As measured, BiSeI (Pnma) has a highest zone-centre phonon of 181 cm⁻¹ (film, Raman).
Q: What does r2SCAN+rVV10 give for orthorhombic BiSeI [Cmc2₁, No. 36] (remark: without LO-TO splitting)?
A: The top optical phonon is 188 cm⁻¹.

Q: What does r2SCAN+U give for rhombohedral NiMnAl₂O₆ [R3, No. 146]?
A: The largest atomic moment is 2.62 μB, the magnetisation is 0.13 T and the lead of parallel spins over the best other order is -48 meV per magnetic atom.

Task: estimate the r2SCAN meta-GGA result for tetragonal Ce₂AlGe₂ [P4/mbm, No. 127].
Answer: density 6.45 g/cm³, energy above competing phases 49 meV/atom, cohesive energy 4.59 eV/atom and states at Fermi level 0.46 per eV per atom

Q: What does PET-MAD-S 1.6 (machine-learned potential) give for trigonal Al₃As₂Sb [P3m1, No. 156] (using the Al₃P₂Sb cell parameters)?
A: The bulk modulus is 82 GPa.

Q: What does vdW-DF-cx give for TlBiTe2 [R-3m]?
A: The energy of formation is -0.3 eV per atom.

Q: What does r2SCAN meta-GGA give for SrCuBi [P63/mmc] (element: Cu)?
A: The mean screening shift of Cu 2p3/2 is 0.69 eV.

Task: estimate the DFT (PBEsol) result for L21 TiNi₂Ga.
Answer: elastic constant C44 103.2 GPa, Poisson's ratio (Hill average) 0.357, longitudinal speed of sound in a polycrystal 5.761 km/s, transverse speed of sound in a polycrystal 2.715 km/s and elastic Debye temperature 394.6 K

Task: estimate the HSE06 hybrid DFT result for tetragonal CsIO₄ [I4₁/a, No. 88].
Answer: calculated band gap 4.7 eV

Experiment gives LaNiO3 (R-3c) a volume of 11.25 Å³/atom (diffraction).
Q: What does r2SCAN meta-GGA give for cubic LaNiO₃?
A: The volume is 11 Å³ per atom.

Q: What does DFT (PBE) give for tetragonal Mn₂RhIr [I4/mmm, No. 139]?
A: The largest atomic moment is 2.89 μB, the magnetisation is 0.00 T, the size of the spin polarisation at Fermi level is 0.0 % and the lead of parallel spins over the best other order is -314 meV per magnetic atom.

Experimentally, Nb0.75Zr0.25 (alloy, bcc, Im-3m) has an electron–phonon coupling constant of 0.93 (by McMillan's formula).
Task: estimate the linear response in PBEsol result for tetragonal ZrNb₃ [P4/nmm, No. 129].
Answer: electron-phonon coupling λ 1.71

Task: estimate the HSE06 hybrid DFT result for monoclinic CdAl₂SeS₃ [Pc, No. 7].
Answer: calculated least direct gap 3.83 eV

Q: What does RPBE give for hexagonal LuAgGe(11-21) surface [P-62m, No. 189]?
A: The barrier to splitting gaseous NH3 in RPBE is 0.14 eV, the barrier to splitting adsorbed NH3 in RPBE is 1.12 eV, the transition-state energy for splitting NH3 in RPBE is 0.14 eV, the adsorption energy of whole NH3 in RPBE is -0.98 eV and the energy of NH3's fragments side by side in RPBE is -1.62 eV.

Task: estimate the r2SCAN meta-GGA result for hexagonal Sc₂H₂S [P6₃/mmc, No. 194].
Answer: calculated band gap 0.0 eV

Task: estimate the DFT (PBE) result for cubic GaTa₄P₄Te₄ [F-43m, No. 216].
Answer: net moment 0.0 μB per atom

Task: estimate the DFT (PBEsol) result for tetragonal Al₂BP₃ [I-4m2, No. 119].
Answer: lattice constant a 3.595 Å, lattice constant c 16.01 Å, density 2.532 g/cm³, mean distance to the nearest neighbour 2.200 Å, shortest distance from B to its first shell of neighbours 2.088 Å and longest distance from B to its first shell of neighbours 2.088 Å

Task: estimate the RPBE result for Rb2HfZr3O9 [R3m] (compare: mixture).
Answer: volume in RPBE 16.13 Å³ per atom and formation energy in RPBE -2.857 eV per atom

Task: estimate the DFT (PBE) result for orthorhombic AuCuHgI₄ [P222, No. 16].
Answer: hole mass (harmonic mean over directions) 0.421 m_e, shear modulus (Hill average) 6.86 GPa and Young's modulus (Hill average) 17.93 GPa

Q: What does DFT (PBEsol) give for tetragonal InAl₂BN₄ [P-42m, No. 111]?
A: The mean electron mass is 0.27 electron masses.

Task: estimate the PET-MAD, by classical dynamics at 300 K result for cubic K₂NiF₆ [Fm-3m, No. 225] (temperature: 1600).
Answer: linear thermal expansion at 300 K in dynamics under a universal potential 55.2 10⁻⁶/K

Task: estimate the r2SCAN meta-GGA result for monoclinic Hf₆Rh₃Au₄Sn₇ [C2, No. 5].
Answer: density 11.05 g/cm³, cohesive energy 5.15 eV/atom and states at Fermi level 0.65 per eV per atom

Q: What does HSE06 hybrid DFT give for scheelite-type NaReO₄?
A: The calculated band gap is 5.0 eV.

Task: estimate the r2SCAN meta-GGA result for orthorhombic NaInO [Cmcm, No. 63].
Answer: net moment 0.0 μB per atom

Measurements on ZnO (P63mc) find a highest zone-centre phonon of 552 cm⁻¹ (the silent B1 mode, at 10 K, by inelastic neutron scattering, on a single crystal).
Task: estimate the DFT (PBEsol) result for cubic ZnO [F-43m, No. 216] (remark: without LO-TO splitting).
Answer: top optical phonon 384 cm⁻¹

Experimentally, MnF3 (monoclinic, C2/c) has an ordered moment of 4 μB (for Mn, neutron diffraction).
Task: estimate the DFT (PBE) result for cubic MnF₃ [Fd-3m, No. 227].
Answer: largest atomic moment 3.33 μB, magnetisation 0.66 T, size of the spin polarisation at Fermi level 100 % and lead of parallel spins over the best other order 26 meV per magnetic atom

Q: What does a calculation of masses (PBEsol's bands fitted to HSE06's, without spin-orbit coupling) give for trigonal CaGe₂As₂S₂ [P-3m1, No. 164]?
A: The complexity factor of the electrons in HSE06 is 1.5, the density-of-states mass of the electrons in HSE06 is 0.14 mₑ, the electron mass in HSE06, in the lightest direction is 0.07 mₑ, the electron mass in HSE06, in the heaviest direction is 0.63 mₑ, the least vertical distance from the electrons' band to the next, near its edge, in HSE06 is 0.79 eV and the assured complexity factor of the electrons in HSE06 is 1.5.

Task: estimate the r2SCAN+rVV10 result for NdTcB2O8 [C2].
Answer: density 3.55 g/cm³ and energy above competing phases 13 meV/atom

Task: estimate the DFT-LDA result for hexagonal NiCu [P-6m2, No. 187].
Answer: density of states within about 0.2 eV of the Fermi level 0.854 states/eV per atom, mean Fermi velocity 3.378 10⁵ m/s and largest spin moment on one atom 0.000 μB

Task: estimate the r2SCAN meta-GGA result for trigonal KMnCrSe₂ [P3m1, No. 156].
Answer: density 4.12 g/cm³, energy above competing phases 87 meV/atom and cohesive energy 3.46 eV/atom

Task: estimate the r2SCAN's bands with HSE06's correction to the gap (without spin-orbit coupling) result for LiBiTe2 [R-3m] (temperature: 300, doping: 19).
Answer: calculated band gap of the bands used, negative for an overlap 1.59 eV

Task: estimate the HSE06 hybrid DFT result for tetragonal RbTlCl₂ [P4/mmm, No. 123].
Answer: calculated least direct gap 3.66 eV

Q: What does PET-MAD-S 1.6 (machine-learned potential) give for BaCu2S2 [I4/mmm] (+3% biaxial strain in the (001) plane)?
A: The energy relative to the unstrained cell is 11.80 meV/atom and the mean in-plane stress, positive in tension is 3.079 GPa.